hybrid DFT (HSE06) predicts that orthorhombic RbCeF4 (Pnma, #62) has a sizes of the largest moments within atomic spheres (Ce) of 0.94 μB. hybrid DFT (HSE06) predicts that rhabdophane-type cerium phosphate has a sizes of the largest moments within atomic spheres (Ce) of 0.95 μB. hybrid DFT (HSE06) gives monoclinic SrGeRuO5 (C2/c, #15) a sizes of the largest moments within atomic spheres (Ru) of 0.97 μB. hybrid DFT (HSE06) predicts that hexagonal Ba3Fe2TeO9 (P63mc, #186) has a sizes of the largest moments within atomic spheres (Fe) of 3.90 μB. hybrid DFT (HSE06) gives Lu6IO12 (R-3) a sizes of the largest moments within atomic spheres (O) of 0.13 μB and a sizes of the largest moments within atomic spheres (I) of 0.11 μB. hybrid DFT (HSE06) predicts that triclinic FrCoF4 (P-1, #2) has a sizes of the largest moments within atomic spheres (Co) of 3.11 μB and a sizes of the largest moments within atomic spheres (F) of 0.20 μB. hybrid DFT (HSE06) gives rhombohedral CsMn(NO2)3 (R3, #146) a sizes of the largest moments within atomic spheres (Mn) of 4.39 μB. hybrid DFT (HSE06) gives α-manganese dioxide a sizes of the largest moments within atomic spheres (Mn) of 2.61 μB. Experiment gives MnO2 (rutile, P42/mnm) an ordered moment of 2.34 μB (for Mn, neutron scattering).